Calculated properties

PbSn3Te4 [Pm-3m] was studied in HSE06, where its calculated energy band gap equals 0.22 eV.

CsCl-type CsBr [Pm-3m] (at 8 GPa) was studied in PBE0, where its calculated energy band gap equals 6.04 eV. In the lab, CsBr (Pm-3m) at ambient pressure shows a band gap of 7.3 eV.

Within r²SCAN, V2Ni3Be [P63/mmc] is found to have a calculated energy band gap of 0.00 eV.

Within GLLB-SC, α-quartz BeF2 is found to have a calculated energy band gap of 14.74 eV.

LiAlSnS4 [I-4] was studied in r²SCAN, where its calculated energy band gap equals 2.96 eV.

FrSrSb [P63/mmc] was studied in HSE06, where its calculated energy band gap equals 0.94 eV.

Within r²SCAN, Ag2SeO4 [Fd-3m] is found to have a calculated energy band gap of 0.77 eV.

Within HSE06@PBE, Mg2SiGeO6 [Cm] is found to have a calculated energy band gap of 4.96 eV.

Cs3TlF6 [Fm-3m] was studied in HSE06, where its calculated energy band gap equals 5.56 eV.

Within HSE06, Cs3Bi [Fm-3m] is found to have a calculated energy band gap of 0.93 eV. As measured, it has a band gap of 0.55 eV (β).

Na3YZnS4 [R3m] was studied in HSE06, where its calculated energy band gap equals 2.87 eV.

Within HSE06, Cs2PbCl6 [Fm-3m] (+2.4% (001) biaxial strain, out-of-plane dimension fixed) is found to have a calculated energy band gap of 2.62 eV.

Within r²SCAN, a (110)-oriented Ti2AuCu surface [P4mm] (9.0 Å thin film) is found to have a calculated energy band gap of 0.00 eV.

ordered RuGe0.5Si0.5 [P21] was studied in GW (G0W0@PBE) (remark: doubtful: the k-points may have missed a band edge, or a crossing of bands), where its calculated energy band gap equals 0.31 eV. In the lab, RuGe0.5Si0.5 (alloy, P213) shows a band gap of 0.2 eV (electrical transport).

Within PBEsol, B2 LuAu [Pm-3m] is found to have a calculated energy band gap of 0.00 eV. Experimentally, it has a band gap of 0 eV (CsCl type, a metal, no gap).

Within HSE06, AlSbO4 [Cmmm] is found to have a calculated energy band gap of 3.82 eV.

Within LDA, zinc blende AlP [F-43m] is found to have a calculated energy band gap of 1.42 eV. In the lab, AlP (F-43m) shows a band gap of 2.43 eV.

Within HSE06, perovskite KVF3 (remark: not the ground state) is found to have a calculated energy band gap of 3.06 eV.

a (101)-oriented Bi2O2Te surface [I4/mmm] (3.8 Å thin film) was studied in r²SCAN, where its calculated energy band gap equals 1.09 eV.

Within HSEsol, rock-salt ZnTe [Fm-3m] is found to have a calculated energy band gap of 0.00 eV. Experiment gives ZnTe (F-43m) a band gap of 2.26 eV (bulk).

Na3AlF6 [Pa-3] (no spin) was studied in r²SCAN+rVV10, where its calculated energy band gap equals 6.99 eV.

LiNi2O4 [Imma] was studied in r²SCAN, where its calculated energy band gap equals 0.12 eV.

Rb4Bi2O5 [P21/m] was studied in DD-r²SCANH with spin-orbit coupling, where its calculated energy band gap equals 4.42 eV.

Within HSE06, LiBaInSb2 [I-4m2] is found to have a calculated energy band gap of 0.46 eV.

KLaSiS4 [P21] was studied in HSEsol, where its calculated energy band gap equals 3.59 eV.

Within PBE, CuGeTa4Te4 [Ibam] is found to have a calculated energy band gap of 0.00 eV.

Within LDA, gamma-Cu3Sn [Fm-3m] is found to have a calculated energy band gap of 0.00 eV. Experimentally, Cu3Sn (phase not stated) has a band gap of 0 eV (a metal, no gap).

NaLi2Zn3P3 [R3m] was studied in r²SCAN+rVV10, where its calculated energy band gap equals 1.51 eV.

Within HSE06, In2SeS [C2/c] is found to have a calculated energy band gap of 0.83 eV.

AgCd [Pm-3m] (+1.2% uniaxial strain along [111]) was studied in MS2, where its calculated energy band gap equals 0.00 eV. As measured, unstrained AgCd (Pm-3m) has a band gap of 0 eV (metallic, no gap).

Cr2VWMn4 [R-3m] was studied in r²SCAN, where its calculated energy band gap equals 0.00 eV.

In2Ga2N3As [P3m1] (at 3 GPa) was studied in optB88-vdW, where its calculated energy band gap equals 0.00 eV.